DFT results

r²SCAN+rVV10 gives the (11-20) face of rhombohedral AsInSeZn (R3m) a surface ionization energy of 5.41 eV.
r²SCAN+rVV10 gives orthorhombic Au2GeS3 (Cmc2_1) an energy above hull of 49 meV/atom, a cohesive energy of 3.67 eV/atom, a density of 6.76 g/cm³ and a formation energy with spin-orbit coupling of -0.166 eV/atom.
r²SCAN shifted to the HSE06 gap predicts that Ag2IrCl2F4 (P-1) has a theoretical onset above band gap of 0.13 eV, an onset of direct absorption at 10 per μm of 4.83 eV, a direct absorption at 589 nm of 3.4 per μm and an efficiency of an ideal solar cell 0.5 μm thick by direct absorption of 22.9 %.
r²SCAN predicts that rhombohedral Pd7Sr3Zn2 (R-3m) has a mean Bader charge (Sr) of 1.35 e, a mean Bader charge (Pd) of -0.66 e and a mean Bader charge (Zn) of 0.28 e.
vdW-DF2 gives Hf2PdSi2 (Immm) a lowest optical phonon at the zone centre (negative if imaginary) of 97.97 cm⁻¹.
r²SCAN+U gives SnMo5O8 (P21/c) an electron density of states mass of 11 m_e, an effective density of conduction states at 300 K of 8.6e+20 per cm³, a distance to the next conduction band of its spin of 0.00 eV, a hole mass of 8.6 m_e, a hole density of states mass of 10 m_e and an effective density of valence states at 300 K of 8.1e+20 per cm³.
r²SCAN gives rhombohedral Ca3N2 (R-3c) a shear modulus of 41.2 GPa, a Young's modulus of 105 GPa, a Poisson ratio of 0.27, a density of 2.72 g/cm³, a hydrostatic bulk modulus of 76.5 GPa and a universal anisotropy index of 0.11. Measurements on Ca3N2 (hexagonal) find a density of 2.62 g/cm³.
r²SCAN+rVV10 predicts that monoclinic Cl6GePb2 (P2_1/c) has an energy above hull of 44 meV/atom, a cohesive energy of 3.27 eV/atom, a density of 4.97 g/cm³ and a formation energy with spin-orbit coupling of -1.181 eV/atom.
r²SCAN with spin–orbit coupling gives holes in orthorhombic O5SrTi2 (Cmcm) a Seebeck coefficient at 600 K (doping 1e+18 per cm³) of 704 μV/K, a Seebeck coefficient at 600 K (doping 1e+19 per cm³) of 506 μV/K, a Seebeck coefficient at 600 K (doping 1e+20 per cm³) of 308 μV/K and a Seebeck coefficient at 600 K (doping 1e+21 per cm³) of 125 μV/K.
r²SCAN gives monoclinic MoNb2TaTi (P2_1/m) a states at Fermi level with spin-orbit coupling of 1.05 per eV per atom.
r²SCAN predicts that orthorhombic Au5Ba2Zn3 (Ibam) has a density of 10.49 g/cm³, an energy above competing phases of 37 meV/atom, a cohesive energy of 3.11 eV/atom and a states at Fermi level of 0.39 per eV per atom.
r²SCAN gives the (100) surface of Zr4Pd2O (Fd-3m) (ending in half a plane of Zr over Zr) a mean surface energy of 1.97 J/m² and a mean tensile surface stress averaged over directions of 1.2 N/m.
r²SCAN+rVV10 predicts that trigonal InSbSn (P3m1) has a mean Bader basin volume (In) of 25.8 Å³, a mean Bader basin volume (Sn) of 28.0 Å³ and a mean Bader basin volume (Sb) of 32.5 Å³.
r²SCAN+rVV10 gives a neutral vacancy on the selenium sublattice in rhombohedral Sb2Se3 (site 6c at 0 0 0.22, Se-rich) a unrelaxed formation energy of 1.77 eV and a change of net moment of 0.0 μB.
r²SCAN with spin–orbit coupling predicts that Zn2Sn2AsP3 (C2) has a valence split off energy of 0.14 eV, a valence spin splitting of 5 meV, a valence spin splitting coefficient α of 0.48 eV Å, a conduction spin splitting of 1 meV and a conduction spin splitting coefficient α of 0.21 eV Å.
r²SCAN with spin–orbit coupling gives holes in tetragonal As2CaRu2 (I4/mmm) (remark: The undoped crystal's own electrons and holes change the coefficient by 10 μV/K or more up to 10²¹ per cm³ at 300 K, up to 10²¹ at 600 K and up to 10²¹ at 900 K, and the second set's often at heavier doping and lower temperature too. Those values, of which some even have their sign reversed, hang on the overlap, and on giving electrons and holes the same relaxation time. r2SCAN can close a real gap. HSE06 gives these bands no gap) a Seebeck coefficient at 900 K (doping 1e+18 per cm³) of -4 μV/K, a Seebeck coefficient at 900 K (doping 1e+19 per cm³) of -4 μV/K, a Seebeck coefficient at 900 K (doping 1e+20 per cm³) of -4 μV/K and a Seebeck coefficient at 900 K (doping 1e+21 per cm³) of -4 μV/K.
r²SCAN predicts that tetragonal InTi2Zr2 (I4/mmm) has an interband ε2 (3 eV) of 15 and an interband ε2 (5 eV) of 7.4.
r²SCAN+rVV10 gives monoclinic C6H4BrNO (P2_1/c) a volume of 11.6 Å³/atom. Experiment gives it a volume of 12.52 Å³/atom (290 K, diffraction).
HSE06 gives the hafnium–vacancy complex (Hf_In–V_Ga) in monoclinic GaInO4Zn (P2/m) (an ordered alloy) (remark: Hf_In–v_Ga can rearrange into a lower defect) a net spin moment (charge -1) of 1 μB and a net spin moment (charge -2) of 0 μB.
GFN1-xTB (tight binding) gives orthorhombic Ge7Sn3 (Imm2) a lowest optical phonon at the zone centre (negative if imaginary) of 30.07 cm⁻¹.
HSE06 with spin–orbit coupling gives holes in rhombohedral Bi2S2Te (R3m) a highest power factor over relaxation time (300 K) of 8.2 ×10¹⁰ W/(m K² s), a highest power factor over relaxation time (600 K) of 25 ×10¹⁰ W/(m K² s) and a highest power factor over relaxation time (900 K) of 50 ×10¹⁰ W/(m K² s).
r²SCAN predicts that trigonal CMo2Pt (P-3m1) has a states at the Fermi level of 0.71 per eV per atom.
r²SCAN+rVV10 predicts that orthorhombic BrI3Rb2Sn (Immm) has an energy above hull of 54 meV/atom, a cohesive energy of 2.81 eV/atom, a density of 3.88 g/cm³ and a formation energy with spin-orbit coupling of -1.233 eV/atom.
r²SCAN+rVV10 gives tetragonal Bi15Cl15O16Po2 (P4mm) a shear modulus of 30 GPa and a Young's modulus of 76 GPa.